{"compound": "Sr3SiO", "space_group": "Pnma", "observed": "volume = 25.54 Å³/atom (diffraction)", "method": "r2SCAN meta-GGA", "atomic volume [A^3/atom]": 25.7}
{"compound": "Sn3Pt2La3", "space_group": "Cmcm", "method": "r2SCAN meta-GGA", "DOS at the Fermi level (SOC included) [per eV per atom]": 0.33}
{"compound": "NpRb2CsF8", "space_group": "I-4m2", "method": "HSE06 hybrid DFT", "computed smallest direct band-gap energy Eg,dir [eV]": 3.40}
{"compound": "CuPdSbS3", "space_group": "P212121", "method": "r2SCAN meta-GGA", "band-gap shift per unit pressure [meV/GPa]": -24.4, "computed V(dE_g/dV) [eV]": 1.28, "computed direct-gap volume deformation potential aV [eV]": 1.24, "bulk modulus B [GPa]": 52.5}
{"compound": "Be2Co3Ge", "space_group": "P-3m1", "method": "r2SCAN meta-GGA", "atomic volume [A^3/atom]": 9.6}
{"compound": "Al5Mo", "space_group": "R-3c", "system": "Ga-for-Al substitution (next to 9 Al and 3 Mo), 1-in-40 replacement", "method": "OFR2", "density of states N(E) averaged over approximately EF ± 0.4 eV [states/eV per atom]": 0.259}
{"compound": "TlLiCs2Cl6", "space_group": "Fm-3m", "method": "r²SCAN+rVV10 shifted to the HSE06 gap", "long-wavelength refractive index": 1.83, "electronic part of the relative permittivity (εel)": 3.35, "n(589 nm)": 1.89, "Abbe number": 17, "direct absorption edge (α = 1 μm⁻¹) [eV]": 3.17, "computed absorption edge offset above Eg [eV]": 0.29}
{"compound": "Mo4Zr3Se14", "space_group": "P312", "method": "HSE06 hybrid DFT", "computed smallest direct band-gap energy Eg,dir [eV]": 0.92}
{"compound": "Be8CaN6", "space_group": "I4/mmm", "method": "r2SCAN meta-GGA", "magnetic moment per atom [μB/atom]": 0.00}
{"compound": "FeCuZn6", "space_group": "P4/mmm", "method": "r2SCAN meta-GGA", "elastic constant C11 [GPa]": 153, "elastic constant C12 [GPa]": 93.5, "elastic constant C13 [GPa]": 101, "elastic constant C33 [GPa]": 150, "elastic constant C44 [GPa]": 65.8, "elastic constant C66 [GPa]": 72.9}
{"compound": "AuBaSe3", "space_group": "P21/m", "method": "HSE06+SOC", "intrinsic carrier concentration at room temperature [per cm³]": 2.7e+21, "intrinsic carrier concentration at 600 K [per cm³]": 2.7e+21, "intrinsic carrier concentration at 900 K [per cm³]": 2.7e+21}
{"compound": "Fr2GeB4O9", "space_group": "C2", "method": "r2SCAN meta-GGA", "E_above_hull [meV per atom]": 0.0, "theoretical density [g/cm^3]": 4.92, "formation enthalpy with spin-orbit coupling [eV/atom]": -2.417}
{"compound": "ZrBaSb2", "space_group": "R-3m", "method": "r²SCAN+rVV10", "N(EF) [per eV per atom]": 0.19}
{"compound": "beta-Nb2C(10-11)", "system": "Nb termination above Nb and C", "method": "r2SCAN meta-GGA", "E_vac − EF [eV]": 3.09}
{"compound": "ZnRuTi2", "space_group": "P4/mmm", "system": "uniaxial [001] strain of -1%", "method": "rev-vdW-DF2", "atomic volume [A^3/atom]": 14.7}
{"compound": "CaNi4B4", "space_group": "P42/n", "method": "r2SCAN meta-GGA", "magnetic moment per atom [μB/atom]": 0.00}